Simulation summary

Crystal; Symmetry; System; observed; Functional; Remark; Result
Fe3Ge; Pm-3m; -; -; PBEsol+DMFT at 600 K with a fixed double counting, paramagnetic; -; "energy gap from paramagnetic DMFT 0.0 eV; DFT+DMFT mass enhancement factor 4.52; DMFT Sommerfeld coefficient Cel/T per formula unit 133.1 mJ/(mol K²); highest DMFT-calculated instantaneous local moment along the quantization axis 2.30 Bohr magnetons; largest dynamically screened local magnetic moment along a single axis in the paramagnetic phase (DMFT) 1.72 Bohr magnetons"
La2InO2; I4/mmm; -; -; r²SCAN; -; calculated energy gap 0.2 eV
strontium metaborate; Pbcn; -; -; r²SCAN; -; "one-dimensional r.m.s. amplitude of vibration of strontium atoms at 298 K 0.085 angstrom; one-dimensional r.m.s. amplitude of vibration of boron atoms at 298 K 0.092 angstrom; one-dimensional r.m.s. amplitude of vibration of oxygen atoms at 298 K 0.110 angstrom"
YCo2Rh2B4; P4_2mc; -; -; r²SCAN; -; "Fermi-level DOS projected onto Y 4d orbitals (per eV per Y atom) 0.27; Fermi-level DOS projected onto Co 3d orbitals (per eV per Co atom) 0.50; Fermi-level DOS projected onto Rh 4d orbitals (per eV per Rh atom) 0.29; Fermi-level DOS projected onto B 2p orbitals (per eV per B atom) 0.15"
K2RaTa2O7; I4/mmm; -; -; HSE06; -; "calculated minimum direct band gap 3.70 eV; calculated Eg^SOC 3.23 eV; calculated minimum direct band gap with spin-orbit coupling 3.47 eV"
delafossite copper(I) ferrite; -; -; volume = 11.41 Å³/atom (diffraction); r2SCAN+D4; -; mean atomic volume 11 A^3/atom
VPt9Zn2; P4/mmm; -; -; r²SCAN; -; bulk modulus 243 GPa
MgCd2Se2S; Cmc2_1; negative charge carriers (e⁻); -; HSE06 with spin–orbit coupling; -; "Seebeck coefficient S at room temperature and doping concentration 1e+18 cm⁻³ -274 μV/K; Seebeck coefficient S at room temperature and doping concentration 1e+19 cm⁻³ -107 μV/K; Seebeck coefficient S at room temperature and doping concentration 1e+20 cm⁻³ -28 μV/K"
copper disulphide; Pnnm; -; -; r²SCAN; -; "temperature coefficient of resistance (TCR) at room temperature 0.37 % per K; electrical resistivity at 77 K 3.2 micro-ohm cm; 300 K resistivity of a 8 nm line along the most conductive of the three axes 27 micro-ohm cm; current-weighted electron mean free path at room temperature 6.1 nm; Drude lifetime τD at room temperature 9.3 fs; electron thermal conductivity ke at room temperature (WF law) 34 W m-1 K-1"
SrAlTaO5; C2/c; -; -; HSE06; -; calculated energy gap 5.5 eV
MgNiO3; R-3; -; -; r2SCAN+U; -; "electron eff. mass (ab plane) 6.5 m0; electron m* (∥ c) 4.7 m0"
Zr3BBi; Cmcm; -; -; r²SCAN; -; "electron occupation of the 4d subshell per zirconium atom 3.0; barycentre of the filled part of the Zr 4d band referenced to the Fermi energy -1.84 eV; electron occupation of the 2p subshell per boron atom 2.6; barycentre of the filled part of the B 2p band referenced to the Fermi energy -2.01 eV; electron occupation of the 6s subshell per bismuth atom 1.6; barycentre of the filled part of the Bi 6s band referenced to the Fermi energy -11.66 eV"
(010) LiSbS surface; P2_1/m; d_slab = 10.9 Å; -; r²SCAN; -; "average nearest-neighbor distance 2.427 angstrom; distance between the top and bottom atomic planes of the slab 8.888 angstrom; shortest interatomic distance d_min 2.390 angstrom"
C4H5AgN2; P2_1/c; missing H atom (V_H), site multiplicity 4, Wyckoff letter e, coordinates 0.16 0.48 0.11; -; HSE06; -; "(1+/0) donor level above the valence band 0.54 eV; (1+/0) donor level below the conduction band 4.04 eV; (0/1-) acceptor level above the valence band 3.29 eV; (0/1-) acceptor level below the conduction band 1.29 eV"
Sr2Ir2Al; Immm; -; -; r²SCAN; -; "imaginary part of the interband dielectric function at 0.5 eV 33; imaginary part of the interband dielectric function at 0.75 eV 19; imaginary part of the interband dielectric function at 1 eV 16; imaginary part of the interband dielectric function at 1.25 eV 17; imaginary part of the interband dielectric function at 1.5 eV 13; imaginary part of the interband dielectric function at 2 eV 15"
Y5Sn3; P6_3/mcm; -; formation enthalpy = -582.4 kJ/mol (calorimetry); rev-vdW-DF2; -; ΔHf -0.8 eV/atom
Sr3P2O2S6; P-3m1; -; -; r²SCAN; "has imaginary modes; without LO-TO splitting"; ω_max(Γ) 1105 cm^-1
ordered SrTe0.5Se2.5; P2_12_12; -; -; HSE06; -; calculated energy gap 0.3 eV
MnGa2Cl8; Pc; -; -; r2SCAN+U+rVV10; -; ΔHf -1.4 eV/atom
ZrMo2N3; R32; -; -; PBEsol; -; "lowest zone-centre optic mode frequency (negative when imaginary) 149.4 cm^-1; 300 K lattice-scattering resistivity in the basal plane 35.16 micro-ohm cm; c-axis electron-phonon resistivity at room temperature 200.2 micro-ohm cm; EPC constant λ 0.522; conduction-electron mean free path at room temperature 3.628 nm"
nickel monogermanide; P2_13; -2% strain applied along the [111] axis; -; PBEsol+DMFT; -; "maximum long-time d-shell magnetic moment in the paramagnetic phase 0.041 Bohr magnetons; largest instantaneous d-shell magnetic moment 0.974 Bohr magnetons; quasiparticle mass enhancement 1.185"
ordered CdTe0.25Se0.75; R3m; -; -; r2SCAN+rVV10; -; "electron density-of-states effective mass 0.091 m0; 300 K effective density of conduction-band states NC 6.8e+17 cm^-3; energy difference between the first and second conduction bands 1.29 eV; hole mass 0.78 m0; hole DOS effective mass 1.9 m0; Nv at room temperature 6.6e+19 cm^-3"
Cs5AuP2; P6_3/mmc; -; -; HSE06; -; "calculated minimum direct band gap 1.22 eV; calculated Eg^SOC 0.81 eV; calculated minimum direct band gap with spin-orbit coupling 1.14 eV"
AgHg2GaS4; I-42m; -; -; HSE06; -; calculated energy gap 1.2 eV